Values from experiment

By experiment, one obtains for EuCdGeSe4 (Ama2, 28 atoms per cell, 293 K, X-ray diffraction) a volume of the unit cell of 762.7 Å³.